First-principles data

According to r2SCAN, BaTl₂ (space group P6₃/mmc) has a ρ_calc of 8.73 g cm⁻³, an E_compound − E_competing phases of -68 meV atom⁻¹, an E_coh of 2.58 eV atom⁻¹ and a DOS at the Fermi level of 0.12 per eV per atom.
At the PBEsol level, Ti4Al2CN (space group P-3m1) shows a phonon resistivity ρph perpendicular to c at T = 300 K of 25.08 uOhm cm, a phonon contribution to the c-axis resistivity at 300 K of 49.52 uOhm cm, a total EPC strength λ of 0.413 and an electron mean free path at 300 K of 7.615 nm. In the lab, Ti2AlC0.5N0.5 (alloy, P63/mmc) shows a resistivity of 36 μΩ cm (300 K) and a resistivity of 43 μΩ cm (300 K).
At the r2SCAN level, Lu4Os7Ge6 (space group Im-3m) shows a heat of formation of -0.46 eV atom⁻¹.
At the PBE level, antifluorite dilithium sulfide (space group Fm3̄m) shows an average volume per atom of 15.5 Å3/atom. In the lab, it shows a volume of 15.62 Å³/atom (diffraction).
According to r2SCAN+rVV10, Ge₂KSbTe₄ (space group C2/m) has a calculated bandgap of 0.55 eV.
According to PBE+D3(BJ), a 2D slab of HfSe₄Ta (space group P2/m) (2L) has a cleavage energy Ecl of 0.55 J/m2.
According to r2SCAN, cotunnite titanium(IV) oxide has a ρ_calc of 5.18 g cm⁻³, an E_compound − E_competing phases of 266 meV atom⁻¹ and an E_coh of 6.52 eV atom⁻¹. Experiment gives TiO2 (rutile, P42/mnm) a density of 4.25 g/cm³ (from X-ray cell) and a cohesive energy of 6.6 eV per atom.
At the PBEsol level, CMoTi (space group R3m) shows an average volume per atom of 12.4 Å3/atom.
According to PBEsol, C₄MoRuW₂ (space group Pmm2) has a Debye temperature from elastic constants of 683.4 K.
According to LDA, As₂CaNi₂ (space group I4/mmm) has an average DOS within approximately ±0.2 eV of the Fermi level of 0.464 states/eV per atom.
At the r2SCAN+U level, NaMnF₃ (sodium trifluoromanganate) (space group Cmcm) shows a site magnetic moment (max.) of 4.24 Bohr magnetons, a magnetisation μ0M of 0.00 T and an energetic preference for ferromagnetism over the lowest-lying alternative ordering of -6 meV per magnetic atom.
According to HSE06, of the electrons alone, at long wavelengths, Li4WO5 (space group P-1) has an optical anisotropy Δn of 0.084 and an index of refraction of 1.876.